DFT results

BaK4Br6 (space group Cmcm, no. 63)
functional: r²SCAN+rVV10
average electron effective mass: 0.61 m0

RhCrAs (space group P-62m, no. 189), spins up-up-down
functional: WC
N(E) within ~0.2 eV of E_F: 0.700 states/eV per atom
near-E_F spin polarization: -7.65 %
largest atomic spin magnetic moment: 3.072 Bohr magnetons
total energy with respect to the solution started from parallel spins: -58.09 meV per Cr atom
lab value: RhCrAs (P-62m): ordered moment = 2.21 μB (for Cr, 3.5 K, neutron powder diffraction)

BaBi2O6 (space group P-31m)
functional: r2SCAN
CBM shift per unit temperature at 300 K excluding lattice expansion: -0.33 meV/K
conduction band edge shift due to zero-point motion in a fixed cell: -133 meV
CB edge energy shift ΔE_c at 300 K excluding lattice expansion: -193 meV

Zn2SeS (space group P-4m2, no. 115), substitutional cerium impurity at the zinc site
functional: r²SCAN with HSE06 band edges
zero-phonon energy for hole capture at a centre of charge 0: 2.58 eV
lattice relaxation energy for hole capture by the 0 charge state: 0.25 eV
mean phonon energy of the q → q + 1 hole-capture transition with q = 0: 23 meV
lower bound on the Huang–Rhys factor S for hole capture in charge state 0: 11.1
classical barrier for nonradiative hole capture in charge state 0: 5.34 eV
peak emission energy E_em for hole capture at charge 0 (if radiative): 2.32 eV

TiPbCa2O6 (space group R3, no. 146)
functional: r2SCAN
density ρ: 5.41 g/cm3
energy relative to competing phases: 54 meV/atom
cohesive energy of the solid: 5.52 eV atom⁻¹

Ni15Fe4Nb (space group P4/mmm, no. 123)
functional: r2SCAN
electric field gradient (EFG) V_zz at niobium nuclei: 0.80 ×10²¹ V/m²
Nb quadrupolar asymmetry parameter η_Q: 0.00
Nb quadrupolar coupling constant C_Q (absolute value): 6.20 MHz
highest-frequency Nb NQR line: 1.03 MHz

Hf2Cu2Zn15 (space group R-3m)
functional: r2SCAN
resistivity × MFP, worst axis: 18.7 ×10⁻¹⁶ Ω m²

WZnO3F2 (space group Cmcm, no. 63)
functional: r2SCAN
formation energy: -2.42 eV atom⁻¹

Pb2SnMgSe4 (space group Pm)
functional: PBEsol
average electron effective mass: 0.40 m0

IrNi4Fe (space group Cmmm, no. 65)
functional: r2SCAN
electronic density of states N(E_F) with SO coupling: 0.59 per eV per atom
SOC-corrected cohesive energy: 4.94 eV atom⁻¹

Fe2Co3 (space group I4/mmm)
functional: PBEsol
a-axis resistivity at 300 K: 2.5 μΩ cm
resistivity ρ_c at T = 300 K: 2.4 μΩ cm

P42/mnm V8N(110) on P63/mmc K3Bi(10-11)
functional: r²SCAN+rVV10
remark: this method failed a lab check: work of separation
ideal work of separation: 1.17 J/m²

SnLa2As (space group Cmcm, no. 63)
functional: r²SCAN+rVV10
average QTAIM atomic volume of La: 24.9 Å3
average QTAIM atomic volume of Sn: 36.0 Å3
average QTAIM atomic volume of As: 37.5 Å3

1T-stannic sulfide, substitutional iron impurity at the tin site
functional: HSE06
remark: further charges may be stable
zero-phonon energy for hole capture at a centre of charge -1: 1.37 eV
lattice relaxation energy for hole capture by the -1 charge state: 0.24 eV
peak emission energy E_em for hole capture at charge -1 (if radiative): 1.13 eV
emission bandwidth at 300 K for hole capture by a center of charge -1: 0.26 eV

SrMg3P4O14 (space group P21/c, no. 14)
functional: r2SCAN
√⟨u²⟩ per Cartesian component for Sr at 0 K: 0.042 Å
√⟨u²⟩ per Cartesian component for Mg at 0 K: 0.051 Å
√⟨u²⟩ per Cartesian component for P at 0 K: 0.039 Å
√⟨u²⟩ per Cartesian component for O at 0 K: 0.056 Å

Zn2ZrHf3 (space group P4/mmm, no. 123)
functional: r2SCAN
optical dielectric constant (real part, 633 nm): 1.3
Im(ε) at 633 nm: 22

BAl3P3As (space group Pmm2)
functional: r2SCAN
average electron effective mass: 0.38 m0

Rh3Ni3Co (space group P63/m, no. 176)
functional: r2SCAN
DOS(E_F): 0.92 per eV per atom

(010)-oriented Pd4La3Ge4 surface (space group Immm, no. 71), terminated by Pd4La3Ge4 over Pd4La3Ge4
functional: r2SCAN
specific surface energy: 1.26 J/m²

C22H32Se4 (space group P-1, no. 2), on the lattice of C22H32S4
functional: r²SCAN+D3(BJ)-ATM
remark: doubtful
average electron effective mass: 3.79 m0

PdPtFe6 (space group Fm-3m, no. 225)
functional: PET-OMat-S (machine-learned potential)
formation energy: -0.01 eV atom⁻¹

Al2CS (space group I-42d)
functional: PBEsol
static relative permittivity: 10.7

LaAgK2Cl6 (space group P21/c, no. 14)
functional: r²SCAN + SOC
spin-splitting energy ΔE (VB): 0.00 meV
spin-splitting parameter α of the valence band: 0.00 eV Å
CB spin splitting: 0.00 meV
k-linear conduction-band spin-splitting coefficient: 0.00 eV Å

Hf4C (space group Pm-3m, no. 221)
functional: LDA
lowest zone-center optical phonon frequency (negative if imaginary): 93.01 cm^-1